Calculated properties

Formula  Space group  Case  Theory  Remark  Result  experimental value
SrNiAl₂O₆  P3̄1m  -  r2SCAN+U  -  cell volume per atom 12.0 Å3/atom  -
skutterudite CoAs₃  -  -  r2SCAN meta-GGA  -  formation enthalpy -0.28 eV atom⁻¹  -
rock-salt ScN  Fm-3m  -  DFT (PBEsol)  without LO-TO splitting  highest-frequency Γ mode without LO–TO splitting 306 1/cm  ScN (Fm-3m): highest zone-centre phonon 340.7 cm⁻¹ (film, spectroscopic ellipsometry)
AgSn3  P-6m2  -  PBE+D3(BJ)  -  calculated energy band gap 0.00 eV  -
Cu₃VTe₂S₂  Cmm2  -  r2SCAN meta-GGA  without LO-TO splitting  highest-frequency Γ mode without LO–TO splitting 433 1/cm  -
Sn₂P₂S₆  P1  -  r2SCAN+rVV10  -  cell volume per atom 24.4 Å3/atom  Sn2P2S6 (P21/c): volume 22.66 Å³/atom (diffraction)
CaGa2As2  R-3m  -  r2SCAN+rVV10  -  calculated minimum direct energy gap 0.26 eV  -
CuI3  Cm  -  r2SCAN+rVV10  -  potential well depth ΔE of the polar state 25.1 meV/atom; energy barrier for polarization reversal 25.1 meV/atom  -
Cs₂TiCl₄F₂  C2/m  -  HSE06 hybrid DFT  -  calculated minimum direct energy gap 3.57 eV  -
Hg₂UO₄  Cmmm  -  HSE06 hybrid DFT  -  calculated energy band gap 3.02 eV  -
Sr₂ZnN₂  I4/mmm  -  DFT (PBEsol)  -  lowest ω_opt(Γ) (< 0 if imaginary) 110.1 1/cm; average lattice thermal conductivity at 300 K 6.555 W/m-K; phonon thermal conductivity perpendicular to the c-axis at 300 K 5.948 W/m-K; κL,c(300 K) 7.769 W/m-K; isotropic average of the lattice thermal conductivity tensor at 300 K in the absence of isotopic disorder 6.710 W/m-K  -
Pt₂Ga₃  P3̄m1  lattice fixed to that of Pt₂Al₃  DFT (PBEsol)  -  density of states N(E) averaged over approximately EF ± 0.2 eV 0.228 states/eV per atom  -
rock-salt LaAs  Fm-3m  -  DFT-LDA  -  density of states N(E) averaged over approximately EF ± 0.2 eV 0.118 states/eV per atom  -
KSO₃Cl  P2₁/m  (0 0 1) slab  HSE06, with the vacuum from r2SCAN+rVV10  -  surface ionization energy (HSE06) 8.29 eV; surface EA (HSE06) 2.08 eV  -
cubic perovskite CsCaF₃  Pm3̄m  -  r2SCAN+rVV10  -  rigidity modulus 32 GPa; E-modulus 81 GPa  shear modulus 30.6 GPa (Voigt average of measured elastic constants)
Ba2NdGaO5  P21  -  r2SCAN meta-GGA  -  cell volume per atom 17.3 Å3/atom  -